## Cu2SnS3 (dicopper tin trisulfide) (Cmc21)
HSE06 hybrid DFT results
calculated band-gap energy: 0.8 eV

## RuNi2Zn3 (P4/mmm)
HSE06 hybrid DFT results
calculated band-gap energy: 0.0 eV

## SrMn3Cr4O12 (Im-3)
r²SCAN+U results
calculated band-gap energy: 0.0 eV

## MgHfF6 (Fm-3m)
HISS results
calculated band-gap energy: 10.9 eV

## Hf2Ge (I4/mcm), (110)-plane biaxial strain: +1.6%
DFT-LDA results
calculated band-gap energy: 0.0 eV
measured: unstrained Hf2Ge (I4/mcm): band gap = 0 eV (metallic, no gap)

## TiPoO4 (Pnna)
r²SCANh results
calculated band-gap energy: 3.7 eV

## defect chalcopyrite CdIn2Te4 (I-4)
HSE06 hybrid DFT results
calculated band-gap energy: 1.7 eV
measured: band gap = 1.27 eV (optical absorption)

## Pb4Zr3TiO12 (PZT 75/25) (I4mm)
HSE06 hybrid DFT results
calculated band-gap energy: 3.3 eV

## BaRhPuS3 (Cmcm)
HSE06 hybrid DFT results
calculated band-gap energy: 0.0 eV

## Sn2Pb3S2Te3 (Cm)
HSE06 hybrid DFT results
calculated band-gap energy: 0.5 eV

## MnFeSb (P63mc)
r2SCAN meta-GGA results
calculated band-gap energy: 0.0 eV

## Dy2S2ICl (Pmm2)
HSE06 hybrid DFT results
remark: 4f levels left out
calculated band-gap energy: 3.5 eV

## YSc2AlN4 (C2/m)
optB88-vdW results
calculated band-gap energy: 0.4 eV

## Bi2Sn2S5 (P-3m1)
HSE06 hybrid DFT results
calculated band-gap energy: 0.7 eV

## TiTaP (Pmmn), on the lattice of TiVP
HSE03 results
calculated band-gap energy: 0.0 eV

## Zn3Te2S (P21)
r²SCANh results
calculated band-gap energy: 2.4 eV